DFT results

Os2CaSi2 (#139) by DFT-r2SCAN → density 9.34 g/cm³, energy above competing phases -69 meV/atom, cohesive energy 6.09 eV/atom, states at Fermi level 0.41 per eV per atom
BaHgInF7 (P1) by DFT-HSE06 → theoretical least direct gap 4.96 eV, density 6.37 g/cm³, energy above competing phases 41 meV/atom
La7Ir2P6 (P-3m1) by DFT-PBEsol → formation energy -1.33 eV/atom
Ti2NbGa (Cmcm) by DFT-r2SCAN → volume 16.4 Å³/atom
MgO (Fm-3m), +1% biaxial strain in the (110) plane by vdW-DF → volume 10.2 Å³/atom; vs experimental value: unstrained MgO (Fm-3m): volume 9.44 Å³/atom (diffraction)
barium fluoride (BaF2) (#225), in the PbF2 lattice by HSE06@PBE → theoretical smallest direct gap 9.638 eV; vs experimental value: unstrained BaF2 (fluorite, Fm-3m): smallest direct gap 11.0 eV (single crystal, Γ15-Γ1 interband transition, above exciton peak, reflection spectra)
Cr2SbO6 (#136) by DFT-r2SCAN → density 5.77 g/cm³, energy above competing phases 3 meV/atom, cohesive energy 4.98 eV/atom, states at Fermi level 0.26 per eV per atom
aluminum phosphide (AlP) (#160) by DFT-r2SCAN → net magnetic moment 0.00 μB/atom
Lu2NI2F (#115) by r²SCAN+rVV10 → volume 22.8 Å³/atom
diamond-cubic germanium, neutral Ge self-interstitial (Ge_i), 32-atom supercell, elemental reference states by DFT-PBEsol → formation energy 3.40 eV
LuSbO4 (Cmmm) by r²SCAN+rVV10 → volume 12.7 Å³/atom
MnCr4VS8 (P2/m) by DFT-r2SCAN → largest atomic moment 4.21 μB, magnetisation 0.00 T, lead of parallel spins over the best other order -100 meV per magnetic atom
perovskite-type Rh3YB (#221) by DFT-r2SCAN → formation energy -0.83 eV/atom
Bi2OS2 (P4/nmm) by DFT-PBE → density 7.33 g/cm³, energy above competing phases -9 meV/atom, cohesive energy 3.52 eV/atom
LuSr2SbO6 (#14) by DD-r²SCANH with spin-orbit coupling → theoretical band gap 6.87 eV
Fe3Pt, (111)-cut slab, thickness ~8 Å, Au replacing the outermost Pt atoms by DFT-PBE → net magnetic moment 2.05 μB/atom
ZrPbBa2O6 (#125) by DFT-r2SCAN → formation energy -2.76 eV/atom
loellingite iron diarsenide by DFT-PBE (remark: doubtful: the gap is so narrow that the bands may be inverted) → mean electron effective mass 1.65 m_e
MgOsB (Fddd) by DFT-PBE → formation energy -0.15 eV/atom
ZrW3S4Se4 (#187) by PBE+D3(BJ) → volume 19.4 Å³/atom
SrPb(CN2)2 (Pmc21) by DFT-HSE06 → theoretical least direct gap 3.65 eV
zincblende zinc selenide (#216), (111) in-plane biaxial strain of -2% by DFT-PBEsol → lowest optical phonon at the zone centre (negative if imaginary) 217.6 cm⁻¹
BiSbSTe2 (R3m) by GLLB-SC → theoretical band gap 0.96 eV
SiO2: α-quartz with 1 Al, 1 N and 1 H added, and 2 O and 1 Si removed, in charge state +2, structure 3dbebd by PBEsol → energy from the start -0.21 eV
zirconium disilicide (ZrSi2) (#63) by DFT-PBEsol → density 4.994 g/cm³, mean distance to the nearest neighbour 2.567 Å, lattice constant a 3.676 Å, lattice constant b 14.58 Å, lattice constant c 3.659 Å, mean distance from the Zr site to its 10 nearest neighbours 2.790 Å; vs experimental value: density 4.9 g/cm³ (theoretical density), a = 3.706, b = 14.735, c = 3.672 Å (diffraction, on the paper's own axes)
ordered Mg0.5Zn0.5Se (#156) by DFT-PBEsol → long-wavelength refractive index (mean over directions) 2.443
NaCuFe2S4 (Cm) by r²SCAN+rVV10 → net magnetic moment 0.00 μB/atom
B2 ZnY, [001] axis strained uniaxially by -1.5% by DFT-PBEsol → density 5.891 g/cm³, mean distance to the nearest neighbour 3.046 Å, shortest distance from Y to its first shell of neighbours 3.046 Å, longest distance from Y to its first shell of neighbours 3.046 Å, mean transverse strain 0.554 %
monteponite (cadmium oxide), (111) in-plane biaxial strain of +0.75% by SevenNet-0 (machine-learned potential) → volume 13.8 Å³/atom; vs experimental value: unstrained CdO (Fm-3m): volume 12.94 Å³/atom (diffraction)
Tc3UC (#221) by DFT-PBEsol → net magnetic moment 0.00 μB/atom
Sn2RbBr5 (#140) by r²SCAN+rVV10 → density 4.71 g/cm³, energy above competing phases -17 meV/atom, cohesive energy 3.06 eV/atom
sulfur dibromide (SBr2) (#109) by r²SCAN+rVV10 → theoretical band gap 1.41 eV